First-principles data

rock salt titanium monocarbide, dilute Sc(Ti) defect by r2SCAN (remark: with a chemical potential of -1.96 eV for the replaced atom) → heat of solution with respect to the pure elemental solute -0.63 eV
monoclinic CSZr4 in #12 by r2SCAN → CIE 1976 lightness 75, CIELAB red-green coordinate a* -1, b* coordinate in CIELAB colour space 7, CIELAB chroma C* 7
tetragonal Al4Co2Fe in #139 by r2SCAN → magnetic moment per atom 0.03 μB/atom
orthorhombic lanthanum gallium oxide in #62 by vdW-DF-cx, under hydrostatic pressure → bulk modulus K 170 GPa; vs lab value: bulk modulus = 172 GPa (isothermal equation of state from diffraction to 2.2 GPa)
trigonal ordered TiS1.5Se0.25Te0.25 in #156 by rev-vdW-DF2 → electronic density of states near the Fermi level (within about 0.4 eV) 0.386 states/eV per atom
monoclinic Cu3InO6Sc2 in #12 by HSE06 (remark: doubtful: it includes the strain energy of another functional's geometry) → mixing energy relative to CuInO2 and CuScO2 in the R-3m structure 17.73 meV/atom
AgFe2Pd6, film with its surfaces parallel to the (001) planes, ca. 8 Å thick, in the ordered crystal's own setting, outermost Fe sites occupied by Mn by PBEsol+DMFT → theoretical band gap 0.00 eV
orthorhombic VW in #74 by r2SCAN → partial DOS of V 3d states at EF per eV and V atom 0.99, partial DOS of W 5d states at EF per eV and W atom 0.43
tetragonal AgInTe4Zn2 in #82 by an optimally tuned hybrid with spin-orbit coupling → theoretical band gap 1.35 eV
hexagonal H6Ni2Yb in #191 by r2SCAN → plasma frequency ωp 2.35 eV, square root of the mean-square Fermi velocity 1.69 ×10⁵ m/s, interconnect figure of merit ρλ 22.9 ×10⁻¹⁶ Ω m², lowest Drude plasma frequency 2.27 eV, plasma frequency along the direction where it is highest 2.48 eV, product of resistivity and electron mean free path along the most favourable axis 21.7 ×10⁻¹⁶ Ω m²
orthorhombic HfO5Y2 (110) surface in #63, top layer 2 O, then O by r2SCAN → energy of occupied surface states above the valence band maximum 0.31 eV, mean in-plane tensile surface stress 1.1 N/m
D019 Mg3Y in #194 by r2SCAN → hyperbolic window width 0.00 eV, mean ε2 over 800–2500 nm (interband only, no Drude term) 40
Co3B in I-42m by MACE-MPA-0 (machine-learned potential) → V/N 9.3 Å³ per atom; vs lab value: Co3B (Pnma): volume = 9.54 Å³/atom (diffraction)
Zr2WSi2 in P4/mbm by r2SCAN → V/N 17.0 Å³ per atom
monoclinic GeORbSe2Tl in #12 by r2SCAN+rVV10 → energy above the hull (EAH) 29 meV/atom, atomisation energy per atom 3.65 eV per atom, density 5.36 g/cm3, heat of formation with spin-orbit effects included -1.047 eV per atom
cubic CoIrP (100) surface in #216, top layer CoIr, then P by r2SCAN → workfunction 4.96 eV
monoclinic Ba2CuF14Mn2Zn in #15 by r2SCAN+U → energy above the hull (EAH) 22 meV/atom, density 4.94 g/cm3
Ge3AsTe6 in P21/m by r2SCAN+rVV10 → E_exfol 28.7 meV/Å^2, E_exf (no vdW term) 9.44 meV/Å^2
rhombohedral C2N5Nb4Ta3 in #160, under an applied pressure of 12 GPa by r2SCAN → electronic density of states near the Fermi level (within about 0.4 eV) 0.356 states/eV per atom
ErNaS$_2$ in R$\bar{3}$m, substitutional iron on the erbium site by r2SCAN with HSE06 band edges → E_ZPL (hole capture, initial charge -1) 1.76 eV, lattice reorganization energy λ (h⁺ capture, initial q = -1) 0.45 eV, mean energy of the phonons coupled to hole capture by a centre of charge -1 29 meV, HR factor S, lower limit (h⁺ capture, charge state -1) 15.8, classical barrier ΔEb for non-radiative hole capture in the -1 charge state 0.94 eV, PL peak position for radiative hole capture by the -1 charge state 1.31 eV
FeNi2Ga in P4/mmm by PBEsol+DMFT → maximum dynamically screened moment of a d shell in the paramagnetic state 2.105 μB, largest instantaneous d-electron local moment 2.445 μB
U2N2Te in I4/mmm by r2SCAN → density 10.76 g/cm3, atomisation energy per atom 6.23 eV per atom; vs lab value: density = 10.64 g/cm³ ((Na0.25Bi0.75)2O2Cl type, X-ray density)
HfZrO4 in Pc, Si on Hf's site next to a vacancy of Hf, an ordered alloy by r2SCAN (remark: Si_Hf–v_Hf(+1) can rearrange into a lower defect; the host may rearrange around Si_Hf–v_Hf(+1); a lower state of Si_Hf–v_Hf(+1) may be missing; the host may rearrange around Si_Hf–v_Hf(0)) → (+/0) thermodynamic transition level above the valence band edge 0.43 eV
tetragonal AuPt3Si4Sr2 in #115 by r2SCAN → ε1 at 633 nm -8.8, dielectric loss factor ε″ at 633 nm wavelength 12